According to r2SCAN, Np2C3 in I-43d has a shear modulus of 85.4 GPa, a Young's modulus of 205 GPa, a Poisson ratio of 0.20, a density of 12.1 g/cm³, a hydrostatic bulk modulus of 115 GPa and a universal anisotropy index of 0.03. In experiments on it, the density is 12.785 g/cm³ (X-ray).
At the MACE-MPA-0 (machine-learned potential) level, NbK3O4 in Imm2 shows a lowest optical phonon at the zone centre (negative if imaginary) of -93.60 cm⁻¹.
At the r2SCAN+rVV10 level, amorphous Sb31Ge22Se47 (remark: a learned potential made the glass) shows a density of 5.151 g/cm³, a Young's modulus of 24.956 GPa, a mean coordination of 2.810, a mean bond length of 2.592 Å and a formation energy of -0.111 eV/atom.
According to r2SCAN+rVV10, BaAgP (10-10)/InP (110) has a work of separation of 0.733 J/m², a shortest distance across of 2.31 Å and an interface dipole of -0.692 eV.
At the r2SCAN level, PtPdS2 in P42/m shows a calculated band gap of 0.15 eV.
According to PET-MAD-S 1.6 (machine-learned potential), Al5N3P2 in R3m has a bulk modulus of 135 GPa.
According to r2SCAN+U, Mn3Zn2O8 in C2/m has a bulk over shear modulus of 3.02, a longitudinal sound speed of 6.67 km/s, a transverse sound speed of 3.20 km/s, a mean sound speed of 3.60 km/s, a Debye temperature of 493 K and a minimum lattice thermal conductivity of 1.5 W/(m K).
According to r2SCAN, the (20-1) facet of PaK2F7 in C2/c (outermost layer half a plane of F, subsurface F) has a tensile surface stress averaged over directions of 0.5 N/m.
According to r2SCAN, InCuIrZr in F-43m has a formation energy of -0.49 eV/atom.
At the r2SCAN level, AlPd2MgLa in P4/nmm shows a bulk modulus of 82 GPa.
At the AM05 level, AgCs4I3 in Cmmm (external pressure of 8 GPa) shows a volume of 37.3 Å³/atom.
At the GAM level, AlB2-type MnB2 in P6/mmm (remark: doubtful: it relaxed to a cell whose proportions differ from the given one's by over 8%) shows a density of states within about 0.4 eV of the Fermi level of 0.189 states/eV per atom and a largest spin moment on one atom of 2.299 μB. In the lab, MnB2 (P6/mmm) shows an ordered moment of 2.6 μB (powder, for Mn, neutron diffraction).
At the r2SCAN level, BiGaSe3O9 in P212121 shows a mean Bader basin volume (Bi) of 18.7 Å³, a mean Bader basin volume (Ga) of 6.9 Å³, a mean Bader basin volume (Se) of 16.2 Å³ and a mean Bader basin volume (O) of 14.8 Å³.
According to r2SCAN, SrS in Pm-3m has a net magnetic moment of 0.00 μB/atom.
At the r2SCAN+rVV10 level, HfK4Te4 in P42/nmc shows a field gradient Vzz (K) of 0.63 ×10²¹ V/m², a field gradient's asymmetry (K) of 0.93, a quadrupole coupling size (K) of 0.920 MHz, a highest NQR line (K) of 0.522 MHz, a field gradient Vzz (Hf) of 3.32 ×10²¹ V/m² and a field gradient's asymmetry (Hf) of 0.00.
At the r2SCAN level, GaAu8Mg2 in Immm shows a colour CIELAB (L*) of 87, a colour CIELAB (a*) of 1, a colour CIELAB (b*) of 4 and a colour CIELAB (C*) of 4.
At the r2SCAN+U level, Na2V3O7 in P-3 shows a magnetisation of 0.22 T.
According to r2SCAN, LiGeBiTe3 in P3m1 has an elastic constant C13 of 16.84 GPa, an elastic constant C33 of 44.74 GPa, an elastic constant C44 of 5.79 GPa, a Poisson's ratio (Hill average) of 0.320, a longitudinal speed of sound in a polycrystal of 2.772 km/s and a transverse speed of sound in a polycrystal of 1.426 km/s.
At the r2SCAN+rVV10 level, 1T-ZrTe2 in P-3m1 shows a states at Fermi level with spin-orbit coupling of 0.26 per eV per atom.
At the r2SCAN level, Ni3Te2 in Ibam shows a width of hyperbolic range of 0.00 eV and a mean interband ε2 from 800 to 2500 nm of 39.
At the r2SCAN level, GaNi6Fe3 in P21/m shows a net magnetic moment of 1.22 μB/atom.
At the r2SCAN+rVV10 level, K4Sm3NpS8 in R-3m shows an effective density of valence states at 300 K of 1.1e+20 per cm³, a distance to the next valence band of its spin of 0.00 eV and a distance to the valence top of the other spin of 1.71 eV.
According to r2SCAN+U, Pt4Cu5O9 in I-42m has a shear modulus of 46 GPa and a Young's modulus of 126 GPa.
According to r2SCAN, Pd3RhSr2Sb4 in P-4m2 has an absorption of a small sphere in water (400 to 700 nm) of 29 μm²/μm³ and an absorption of a small sphere in water (700 to 1350 nm) of 6.3 μm²/μm³.
At the r2SCAN+rVV10 level, C12H22ClNO4 in P21 shows an elastic constant (C46) of -0.6 GPa.
According to r2SCAN with HSE06 band edges, a sulfur vacancy in tetragonal SiS2 has an emission width at 300 K (hole capture at charge -1) of 0.49 eV.
According to r2SCAN+rVV10, Sn4SiSe6 in Cc has a field gradient Vzz (Si) of -1.46 ×10²¹ V/m² and a field gradient's asymmetry (Si) of 0.56.
At the r2SCAN+rVV10 level, NpCeTl2Se4 in P2/m shows an energy above hull of 0.0 meV/atom, a cohesive energy of 4.57 eV/atom and a density of 7.49 g/cm³.
According to r2SCAN, IrMn8Nb3 in P3m1 has an electrons per atom (filled shells, Nb 4d) of 4.4, a band centre from the Fermi level (filled shells, Nb 4d) of -2.17 eV, an electrons per atom (filled shells, Mn 3d) of 5.7, a band centre from the Fermi level (filled shells, Mn 3d) of -2.99 eV, an electrons per atom (filled shells, Ir 5d) of 8.0 and a band centre from the Fermi level (filled shells, Ir 5d) of -3.10 eV.
At the r2SCAN level, SrBPO5 in P3121 shows a strongest infrared line of 955 cm-1, a strongest infrared line's intensity of 1255 km/mol, a total infrared intensity of 6161 km/mol and a highest polar longitudinal frequency of 1268 cm-1.
According to HSE06, CaLiAs in F-43m has a net magnetic moment of 0.00 μB/atom.
At the r2SCAN level, LaRuSn2 in Cmcm shows a volume of 23.6 Å³/atom.